Measured properties

## LaOFeAs (tetragonal ZrCuSiAs-type, P4/nmm, 8 atoms per cell, 300 K, neutron powder diffraction)
Lab-measured results
unit cell volume: 142 Å³

## C7H8N2O (P21, Z = 2, 100 K, diffraction)
Lab-measured results
unit cell volume: 340.3 Å³

## Fe2Cu2Ge4O13 (P21/m, Z = 2, 290 K, diffraction)
Lab-measured results
unit cell volume: 497.5 Å³

## In2P3H3O9 (P63/m, Z = 2, 293 K, diffraction)
Lab-measured results
unit cell volume: 453.7 Å³

## YCrB4 (Pbam, 24 atoms per cell, diffraction)
Lab-measured results
unit cell volume: 236.9 Å³

## Rb2ThMo3O12 (C2/c, 72 atoms per cell, 293 K, diffraction)
Lab-measured results
unit cell volume: 1182 Å³

## Bi (R-3m, hexagonal axes, 6 atoms per cell, diffraction)
Lab-measured results
unit cell volume: 212.3 Å³

## NiCo2O4 (cubic spinel, Fd-3m, 56 atoms per cell, powder X-ray diffraction)
Lab-measured results
unit cell volume: 533.4 Å³

## B2Ru (Pmmn, Z = 2, diffraction)
Lab-measured results
unit cell volume: 53.83 Å³

## TbP (Fm-3m, 8 atoms per cell, diffraction)
Lab-measured results
unit cell volume: 184 Å³

## LiPb (CsCl type, Pm-3m, Z = 1)
Lab-measured results
unit cell volume: 43.61 Å³

## PdAs2 (pyrite, Pa-3, 12 atoms per cell, 298 K)
Lab-measured results
unit cell volume: 214.3 Å³

## CsMnF3 (hexagonal, P63/mmc, Z = 6, 298 K, X-ray diffraction)
Lab-measured results
unit cell volume: 503.9 Å³

## InSb (F-43m, 8 atoms per cell, 300 K)
Lab-measured results
unit cell volume: 272.1 Å³

## KEuSiS4 (P21, Z = 2, 170 K, diffraction)
Lab-measured results
unit cell volume: 344.9 Å³

## Cu3Pd (P4/mmm, 4 atoms per cell, diffraction)
Lab-measured results
unit cell volume: 50.01 Å³

## Mo2Zr (MgCu2 type, Fd-3m, 24 atoms per cell, 68 wt% Mo alloy annealed at 1350 C for 150 h)
Lab-measured results
unit cell volume: 427 Å³

## Pu5Rh4 (Pnma, Z = 4, diffraction)
Lab-measured results
unit cell volume: 785 Å³

## Nb3CoS6 (P6322, 20 atoms per cell, single crystal, 293 K, single-crystal X-ray diffraction)
Lab-measured results
unit cell volume: 345.1 Å³

## C2H2O2N3 (P21/c, 72 atoms per cell, 294 K, diffraction)
Lab-measured results
unit cell volume: 733.7 Å³

## KGaI4 (P21/c, 24 atoms per cell, diffraction)
Lab-measured results
unit cell volume: 1043 Å³

## Rb2AgInF6 (cubic elpasolite, Fm-3m, Z = 4)
Lab-measured results
unit cell volume: 704.3 Å³

## ScBRh3 (Pm-3m, 5 atoms per cell, diffraction)
Lab-measured results
unit cell volume: 67.82 Å³

## V2PC (P63/mmc, 8 atoms per cell)
Lab-measured results
unit cell volume: 89.55 Å³